Computed values

compound; space group; method; remark; result; experiment
HgBaAsH; P4/nmm; PET-MAD-S 1.6 (machine-learned potential); -; "elastic modulus C44 23.15 GPa; polycrystalline Poisson's ratio ν (Hill average) 0.287; aggregate compressional wave velocity V_P 2.715 km/s; transverse wave speed c_T in a polycrystalline solid 1.484 km/s; Θ_D (elastic) 172.8 K"; -
Zr₅Si₂C₃; R3̄m; PET-MAD-S 1.6 (machine-learned potential); -; "elastic modulus C44 118.8 GPa; polycrystalline Poisson's ratio ν (Hill average) 0.278; aggregate compressional wave velocity V_P 6.768 km/s; transverse wave speed c_T in a polycrystalline solid 3.754 km/s; Θ_D (elastic) 497.3 K"; -
hexagonal TiB₂; -; PET-OMat-S (machine-learned potential); -; "elastic modulus C44 246.5 GPa; polycrystalline Poisson's ratio ν (Hill average) 0.126; aggregate compressional wave velocity V_P 11.34 km/s; transverse wave speed c_T in a polycrystalline solid 7.420 km/s; Θ_D (elastic) 1183 K"; C44 = 250 GPa (hexagonal, single crystal, 298 K), Poisson's ratio = 0.11 (polycrystal), longitudinal speed of sound = 10.91 km/s (typical polycrystalline ceramic, density 4.48 g/cm3), transverse speed of sound = 7300 m/s (ceramic, about 1% porous, ultrasonic), Debye temperature = 807 K (calorimetric, low temperature, acoustic modes only convention, low-temperature heat capacity)
ZnAu₂Sc₂Ag₃; P4̄m2; SevenNet-l3i5 (machine-learned potential); -; "elastic modulus C44 36.28 GPa; polycrystalline Poisson's ratio ν (Hill average) 0.401; aggregate compressional wave velocity V_P 3.602 km/s; transverse wave speed c_T in a polycrystalline solid 1.467 km/s; Θ_D (elastic) 188.3 K"; -
RbNaMg2As2; P4mm; PET-OMat-S (machine-learned potential); -; "elastic modulus C44 9.12 GPa; polycrystalline Poisson's ratio ν (Hill average) 0.222; aggregate compressional wave velocity V_P 3.340 km/s; transverse wave speed c_T in a polycrystalline solid 1.997 km/s; Θ_D (elastic) 217.4 K"; -
Fe₄CrV; F4̄3m; r²SCAN; doubtful; "elastic modulus C44 98.82 GPa; maximum local spin moment 3.164 μB; polycrystalline Poisson's ratio ν (Hill average) 0.233; aggregate compressional wave velocity V_P 6.236 km/s; transverse wave speed c_T in a polycrystalline solid 3.681 km/s; Θ_D (elastic) 517.4 K"; -
TaTiCN; P-6m2; SevenNet-0 (machine-learned potential); -; "elastic modulus C44 47.39 GPa; polycrystalline Poisson's ratio ν (Hill average) 0.327; aggregate compressional wave velocity V_P 6.220 km/s; transverse wave speed c_T in a polycrystalline solid 3.155 km/s; Θ_D (elastic) 476.2 K"; -
Sn₆Ge₅Pb; P3m1; PET-MAD-S 1.6 (machine-learned potential); -; "elastic modulus C44 18.51 GPa; polycrystalline Poisson's ratio ν (Hill average) 0.302; aggregate compressional wave velocity V_P 3.594 km/s; transverse wave speed c_T in a polycrystalline solid 1.915 km/s; Θ_D (elastic) 203.2 K"; -
Na4Br3I; I-42m; PET-OMat-S (machine-learned potential); -; "elastic modulus C44 3.55 GPa; highest zone-center phonon frequency of the computed cell 175.3 cm⁻¹; polycrystalline Poisson's ratio ν (Hill average) 0.409; aggregate compressional wave velocity V_P 2.568 km/s; transverse wave speed c_T in a polycrystalline solid 1.006 km/s; Θ_D (elastic) 100.4 K"; -
ScKTe₂; P6₃/mmc; SevenNet-0 (machine-learned potential); -; "elastic modulus C44 11.20 GPa; polycrystalline Poisson's ratio ν (Hill average) 0.298; aggregate compressional wave velocity V_P 3.038 km/s; transverse wave speed c_T in a polycrystalline solid 1.630 km/s; Θ_D (elastic) 168.7 K"; -
KHBr2; R-3m; optPBE-vdW; -; elastic modulus C44 -0.70 GPa; -
LiGaC4N4; P-43m; HSE; -; "elastic modulus C44 5.84 GPa; polycrystalline Poisson's ratio ν (Hill average) 0.428; aggregate compressional wave velocity V_P 4.651 km/s; transverse wave speed c_T in a polycrystalline solid 1.650 km/s; Θ_D (elastic) 202.6 K"; -